DFT results

According to r2SCAN, cubic HfGe [Fm3̄m] has a shear modulus of 59 GPa and a Young's modulus of 152 GPa.

According to r2SCAN, orthorhombic perovskite LaGaO₃ has a shear modulus of 89.0 GPa, a Young's modulus of 229 GPa, a Poisson ratio of 0.29, a density of 7.21 g/cm³, a hydrostatic bulk modulus of 178 GPa and a universal anisotropy index of 0.14. In experiments on it, the density is 7.208 g/cm³ (perovskite, from unit-cell volume) and the bulk modulus is 165 GPa (second-order Birch-Murnaghan fit to published V-P data).